Laboratory data

formula	unit cell volume (lab-measured)
La3Pt4 (rhombohedral Pu3Pd4-type, R-3, hexagonal axes, Z = 6, hexagonal setting, powder XRD)	961.5 Å³, or 22.89 Å³ per atom
CsGa3Se2O6F6 (P63mc, Z = 2, 273 K, diffraction)	531 Å³, or 14.75 Å³ per atom